At the r2SCAN meta-GGA level, NiAs-type IrSn (space group P63/mmc) shows a volume per atom of 19.4 Å³ per atom. As measured, it has a volume of 19.05 Å³/atom (diffraction). At the r²SCAN+D3(BJ) level, ordered NaBa0.5Sr0.5BO3 (space group #8) shows a calculated Eg (direct) of 4.339 eV. At the r²SCAN with HSE06 band edges level, substitutional Nb on the Ti site (NbTi) in TiAs2O7 (titanium pyroarsenate) (space group #15) shows a zero-phonon line for hole capture in charge state 0 of 3.80 eV, a lattice relaxation energy for hole capture by the 0 charge state of 0.78 eV, an average phonon energy for hole capture in charge state 0 of 95 meV, a lower-bound Huang-Rhys factor for capture of a hole by the defect with charge 0 of 8.3, a classical energy barrier for hole capture by multiphonon emission at charge 0 of 2.90 eV and a free-to-bound emission peak (radiative hole capture, initial q = 0) of 3.01 eV. According to r²SCAN+rVV10, YMg2Sb2 (yttrium magnesium antimonide) (space group #164) has an interband imaginary permittivity ε″ at 3 eV of 9.8 and an interband imaginary permittivity ε″ at 5 eV of 11.